Ni2MnAl [Fm-3m]; r²SCAN; formation energy: -0.5 eV/atom [observed: Ni2MnAl (alloy, Pm-3m): formation enthalpy = -128 kJ/mol (high-temperature direct reaction calorimetry)]
2H-SiC [#186], +2.4% uniaxial deformation along [0001]; PET-MAD-S 1.6 (machine-learned potential); energy relative to the unstrained cell: 8.858 meV/atom; uniaxial stress, positive in tension: 11.36 GPa
ZrO2 [P42/nmc], +2% biaxial strain in the (001) plane; GGA-PBEsol; energy relative to the unstrained cell: 14.58 meV/atom; mean in-plane stress, positive in tension: 10.64 GPa
B8 BaO; r²SCAN; hole mass in the heaviest direction: 1.83 mₑ; holes' distance to the next band at their edge: 0.86 eV; electrons' least distance to the next band, among the states near their edge: 1.81 eV; holes' least distance to the next band, among the states near their edge: 0.42 eV; distance from the electrons' edge to the other spin's: 0.00 eV; distance from the holes' edge to the other spin's: 0.00 eV
trigonal ZnMgSe2 [#156], (0001)-plane biaxial strain: -0.5%; revTPSS; hole mass (harmonic mean over directions): 0.371 m_e; energy relative to the unstrained cell: 0.841 meV/atom; mean in-plane stress, positive in tension: -0.485 GPa
cubic TaSi [#221]; MACE-MPA-0 (machine-learned potential); formation energy: -0.1 eV/atom
cubic Be20Ru2Mo [#227]; r²SCAN; density: 3.61 g/cm³; energy above competing phases: 171 meV/atom; cohesive energy: 4.16 eV/atom; states at Fermi level: 0.20 per eV per atom
tetragonal FeLiP [#129], element: Fe; r2SCAN+rVV10, contact part; contact hyperfine field at Fe: 14.1 T
rhombohedral LuKS2 [#166]; GGA-PBEsol; lattice constant a: 3.912 Å; lattice constant c: 21.73 Å; density: 4.810 g/cm³; mean distance to the nearest neighbour: 2.797 Å [observed: a = 3.949, c = 21.871 Å (301 K, diffraction)]
cubic In2NiLi [#225]; r²SCAN; density: 7.64 g/cm³; energy above competing phases: 27 meV/atom; cohesive energy: 3.03 eV/atom; states at Fermi level: 0.25 per eV per atom
B3 BeSe, at 5 GPa; r²SCAN; calculated band gap: 3.0 eV [observed: BeSe (adamantine, F-43m) at ambient pressure: band gap = 4.3 eV (300 K)]
tetragonal Al2RhNi [#123]; r²SCAN; density of states within about 0.2 eV of the Fermi level: 0.492 states/eV per atom; mean Fermi velocity: 5.383 10⁵ m/s
trigonal CdPb2S3 [#164]; DFT-LDA; hole mass (harmonic mean over directions): 0.429 m_e; shear modulus (Hill average): 28.85 GPa; Young's modulus (Hill average): 76.66 GPa; elastic constant C11: 109.0 GPa; elastic constant C12: 56.08 GPa
tetragonal WMoO6 [#99], (110)-plane biaxial strain: +2.4%, cell clamped out of plane; HSE06@PBE (remark: doubtful: the cells may differ in a second way, such as a distortion that only some of them made, so their differences needn't come from the stated change); calculated smallest direct gap: 1.403 eV
Na2TiMoO6 [R3]; r2SCAN, at 0 K, by one route; spontaneous polarisation: 66.7 μC/cm²
trigonal MoTiTaP3 [#156]; r²SCAN; density of states within about 0.2 eV of the Fermi level: 0.372 states/eV per atom; shear modulus (Hill average): 111.7 GPa; Young's modulus (Hill average): 279.4 GPa; elastic constant C11: 265.2 GPa; elastic constant C12: 110.5 GPa; elastic constant C13: 146.2 GPa
Re47Sn [P-62m]; GGA-PBEsol; magnetic moment: 0.0 μB/atom
rhombohedral AlIn3O6 [#146]; LDA (VWN); electron effective mass: 0.21 m_e
orthorhombic InRb2BrCl2 [#71]; r²SCAN; density: 3.32 g/cm³; energy above competing phases: 52 meV/atom; cohesive energy: 3.00 eV/atom
layered CoLiO2 [#166], (10-10)-plane biaxial strain: -1%; WC; calculated band gap: 0.9 eV
LaZnPO [P63mc]; r²SCAN; density: 5.57 g/cm³; cohesive energy: 4.95 eV/atom
TiSiO4 [P-6m2]; GGA-PBE; lowest optical phonon at the zone centre (negative if imaginary): -44.95 cm⁻¹
beta1-ZnNi [#123]; PET-OMat-S (machine-learned potential); volume: 12 Å³/atom [observed: volume = 12.19 Å³/atom (diffraction)]
tetragonal Pt2W3Ta11Se2 [#99]; r2SCAN+rVV10; calculated band gap: 0.0 eV